r²SCAN run on MgAgZn (Immm) finished: hyperbolic bandwidth = 0.00 eV, interband ε_2 averaged over 800–2500 nm = 43
r²SCAN+rVV10 run on monoclinic K2NaBP2 (#12) finished: average volume per atom = 26.6 Å^3/atom [experimental value: volume 27.16 Å³/atom (diffraction)]
r²SCAN run on hexagonal BaTm2O4 (#174) finished: D_calc = 8.55 g/cm^3, formation energy with respect to competing phases = 48 meV/atom
HSE run on monoclinic La4SiAs2Se (#10), P replacing Si (P_{Si}), 1 out of 4 (remark: doubtful: it includes the strain energy of another functional's geometry) finished: ΔE_sub = -2.43 eV